According to r²SCAN, Mn4Co3Rh (I4/mmm, tetragonal) has an interband ε2 (3 eV) of 23 and an interband ε2 (5 eV) of 7.1.
At the GGA-PBEsol level, Sr2AlNbO6 (Fm-3m) (+2% biaxial strain in the (001) plane) shows a lowest optical phonon at the zone centre (negative if imaginary) of -48.84 cm⁻¹.
Experiment gives Ag7Zr6F31 (R-3) a volume of 12.61 Å³/atom (diffraction). At the HSE06 level, Ag7Zr6F31 (R-3, rhombohedral) shows a volume of 12.8 Å³ per atom.
According to r²SCAN+U, NiMn2V3(PO4)6 (R3) has an energy of formation of -2.40 eV per atom.
At the r²SCAN level, Fe3Co(210) (P4/mmm, tetragonal) shows a surface energy of 2.77 J/m².
At the r²SCAN level, Cu3Ti(PO4)4 (Pm) shows an electrons per atom (filled shells, O 2p) of 5.0 and a band centre from the valence band top (filled shells, O 2p) of -3.55 eV.
According to r²SCAN shifted to the HSE06 gap, Zn2(O2)(SeO4)2 (P21/c) has an onset of direct absorption at 1 per μm of 5.10 eV, a computed onset above band gap of 0.19 eV, an onset of direct absorption at 10 per μm of 6.08 eV, a direct absorption at 589 nm of 0.00 per μm and an efficiency of an ideal solar cell 0.5 μm thick by direct absorption of 0.0 %.
According to r²SCAN+rVV10, Sr2Al2Br (R-3m, rhombohedral) has a field gradient Vzz (Sr) of 3.07 ×10²¹ V/m², a field gradient's asymmetry (Sr) of 0.00, a quadrupole coupling size (Sr) of 22.7 MHz, a highest NQR line (Sr) of 3.78 MHz, a field gradient Vzz (Al) of 0.81 ×10²¹ V/m² and a field gradient's asymmetry (Al) of 0.00.
According to r²SCAN, CuAlSiSe4 (I-4, tetragonal) has an elastic constant (C16) of -0.1 GPa.
According to r²SCAN+rVV10 and r²SCAN, YInSeS (P-6m2, hexagonal) has a largest longitudinal e of 0.15 C/m², a largest longitudinal d of 2.9 pC/N, a largest shear d of 5.9 pC/N, a size of hydrostatic d of 0.0 pC/N, a largest longitudinal g of 13.3 mV m/N and a largest thickness coupling k2 of 0.1 %.
At the r²SCAN+U level, LiV(HPO4)(PO4) (P21, monoclinic) shows an energy above hull of 22 meV/atom and a density of 3.06 g/cm³.
At the rVV10 level, L12 FeCu3 (Pm-3m) (remark: not the ground state) shows a bulk modulus of 140 GPa.
At the r²SCAN level, ScHfSn4 (Amm2, orthorhombic) shows a permittivity at 633 nm (ε1) of 1.2 and a permittivity at 633 nm (ε2) of 27.
At the r²SCAN+rVV10 level, CuInTeS (Cc, monoclinic) (300 K) shows a lattice thermal conductivity within one 100 nm grain (a) of 2.7 W/(m K), a lattice thermal conductivity within one 100 nm grain (b) of 2.6 W/(m K) and a lattice thermal conductivity within one 100 nm grain (c) of 2.7 W/(m K).
According to r²SCAN, Pd8Te (I4/mmm, tetragonal) (-1% axial strain in the [001] direction) has a lowest optical phonon at the zone centre (negative if imaginary) of 66.11 cm⁻¹.
According to r²SCAN, CrNiSi (P-62m) has a resistivity times mean free path along worst axis of 63.7 ×10⁻¹⁶ Ω m².
At the MACE-MPA-0 (machine-learned potential) level, RhPtAg (P2/m, monoclinic) (superlattice with a 1 + 1 repeat) shows a bulk modulus of 170 GPa.
According to r²SCAN, ordered Ga0.7Al0.3(110) (C2/m, monoclinic) (11.5 Å thick film) has a computed band gap of 0.00 eV.
According to r²SCAN, Sr7Zr(BO3)6 (R-3, rhombohedral) has a distance to the next valence band of 0.00 eV.
According to r²SCAN, Mn4Pd5Au (C2/m, monoclinic) has a plasma frequency of 3.21 eV, a rms Fermi velocity of 5.74 ×10⁵ m/s, a resistivity times mean free path of 29.9 ×10⁻¹⁶ Ω m², a lowest plasma frequency of 2.70 eV, a highest plasma frequency of 3.81 eV and a resistivity times mean free path along best axis of 23.9 ×10⁻¹⁶ Ω m².
At the r²SCAN+U level, CaMg30NiO32 (P4/mmm, tetragonal) shows an other spins edge below the valence band top of 0.83 eV and an other spins edge above the conduction band bottom of 0.70 eV.
According to r²SCAN, AgIn5Ga2 (Cmcm) has a states at the Fermi level per eV per atom of its element (Ag 4d) of 0.052, a states at the Fermi level per eV per atom of its element (In 5s) of 0.12, a states at the Fermi level per eV per atom of its element (In 5p) of 0.31, a states at the Fermi level per eV per atom of its element (Ga 4s) of 0.095 and a states at the Fermi level per eV per atom of its element (Ga 4p) of 0.32.
At the r²SCAN level, Sc2TaIr9 (P4/mmm, tetragonal) shows a nearest neighbours (Ir–Ir) of 2.73 Å, a nearest neighbours (Ta–Ir) of 2.73 Å and a nearest neighbours (Sc–Ir) of 2.77 Å.
At the r²SCAN+U level, Ag2Ni3F8 (C2/m, monoclinic) shows a rms displacement along one axis at 0 K (Ag) of 0.047 Å, a rms displacement along one axis at 0 K (Ni) of 0.043 Å and a rms displacement along one axis at 0 K (F) of 0.063 Å.